Rb4CuHg3F12 (No. 139)
functional: r2SCAN
hole eff. mass (c direction): 2.1 m₀

Ca2MgNpN4 (I4/mmm)
functional: r2SCAN
E_hull: 46 meV/atom
cohesive energy: 4.99 eV per atom
density: 5.98 g/cm3
formation energy E_f calculated with spin–orbit coupling (SOC): -1.337 eV per atom

Cd3BeS4 (No. 121)
functional: r2SCAN
remark: signs depend on the cell's orientation
r41 (ionic): 0.87 pm/V
r63 (ionic): 0.86 pm/V

LaUO2Cl2 (No. 99), temperature: 600 K
functional: r2SCAN+U
lattice thermal conductivity κL: 1.8 W/(m K)
lattice thermal conductivity κl in the absence of isotopic disorder: 1.8 W/(m K)
lattice thermal conductivity of a polycrystal with 100 nm grains: 1.6 W/(m K)
lattice thermal diffusivity αL: 0.86 mm²/s
heat capacity at constant volume (Cv): 2.09 MJ/(m³ K)
specific-heat-weighted anharmonic phonon linewidth in percent of frequency: 6.0

AgInTe2 (No. 33)
functional: r2SCAN+rVV10
bulk modulus B0: 44 GPa
measured: AgInTe2 (chalcopyrite, I-42d): bulk modulus = 29.6 GPa

ordered Cd0.5Zn0.5S (No. 33)
functional: r2SCAN
average partial charge on cadmium by Bader partitioning: 0.94 e
average partial charge on zinc by Bader partitioning: 0.97 e
average partial charge on sulfur by Bader partitioning: -0.96 e

CdZn5Se3S3 (No. 25)
functional: HSE06
calculated electronic band gap: 2.12 eV

Hf5Ga3/CdZnTe2 (001) interface
functional: r2SCAN with HSE06 band edges
remark: this method failed its lab check
barrier height ΦBn: 1.06 eV
barrier height ΦBp: 0.41 eV

Pnma Cr3C2(001) on I4/mmm Ba4Sb2O(101)
functional: r2SCAN+rVV10
closest atomic contact across the interface: 2.68 Å
interface dipole (ID): 3.17 eV

CsK4BaMg8Ga8(NO)F48·2H2O (No. 1)
functional: r2SCAN
cell volume per atom: 13.8 Å³ per atom

CrNi9Ga2 (No. 123)
functional: r2SCAN
PDOS(EF) of chromium 3d orbitals per eV per atom of Cr: 1.01
PDOS(EF) of nickel 3d orbitals per eV per atom of Ni: 0.91
PDOS(EF) of gallium 4s orbitals per eV per atom of Ga: 0.039
PDOS(EF) of gallium 4p orbitals per eV per atom of Ga: 0.12

CaPdPtGe2 (No. 129)
functional: r2SCAN
L* (CIELAB colour): 84
CIE 1976 a* coordinate: -1
b*: 15
chroma in the CIE L*a*b* colour space: 15

(1 0 0)-oriented Zr2TiGa2 surface (No. 127), 3.5 Å thick film
functional: PET-OMat-S (machine-learned potential)
surface formation energy: 1.94 J/m²

CaCuAs2 (No. 63)
functional: r2SCAN
bare conduction-electron plasma energy Ep: 5.93 eV
minimum unscreened plasma energy over polarizations: 1.58 eV
lowest plasmon energy: 15.03 eV
fraction of incident sunlight absorbed by an opaque specimen: 44 %
luminous transmittance of a 10 nm thick film: 46 %
width of the hyperbolic region: 1.28 eV

(01-12)-oriented Ga2Al4O9 surface (No. 165)
functional: r2SCAN
surface formation energy: 1.79 J/m²

Cu6TaVTe8 (P-4m2), +3% biaxial strain in the (110) plane
functional: HSE06
a: 8.541 Å
lattice constant c: 6.168 Å
density: 6.036 g/cm3
average distance from each atom to its closest neighbor: 2.589 Å
minimum first-shell coordination distance d_min of Ta: 2.637 Å
maximum first-shell Ta–neighbour separation r_max: 3.084 Å

MnCrI4 (No. 12)
functional: r2SCAN+U+rVV10
in-plane hole effective mass m*h,∥: 0.72 m₀
valence band DOS mass: 1.2 m₀
effective density of states at the valence band edge at 300 K: 3.2e+19 cm^-3
separation of the two highest valence bands in the VBM spin channel: 1.43 eV
splitting between the highest spin-up and highest spin-down valence states: 1.09 eV

Nb3Mo4 (R-3)
functional: r2SCAN
ωp: 7.65 eV
RMS Fermi velocity: 8.36 ×10⁵ m/s
product of resistivity and mean free path: 7.28 ×10⁻¹⁶ Ω m²
minimum plasma frequency: 7.58 eV
ωp,max: 7.80 eV
ρλ along the most favorable axis: 6.94 ×10⁻¹⁶ Ω m²

KPbBi (No. 44)
functional: HSE06
calculated electronic band gap: 0.00 eV

TbTiSi (No. 129)
functional: r2SCAN
remark: 4f moments left out
magnetic moment: 0.07 Bohr magnetons per atom

Y2PtSn2 (No. 12)
functional: r2SCAN
DOS at EF: 0.55 per eV per atom

Y3Zn4Al2 (No. 12)
functional: r2SCAN
Re(ε) at 633 nm: -5.3
imaginary part of the dielectric function at 633 nm: 11

Sr3LaMn4O12 (No. 111)
functional: HSE06
magnitude of the largest Mn magnetic moment within atomic spheres: 2.90 μ_B

LuTaO4 (No. 13)
functional: r2SCAN+D3(BJ)
cell volume per atom: 11.8 Å³ per atom
measured: volume = 11.92 Å³/atom (diffraction)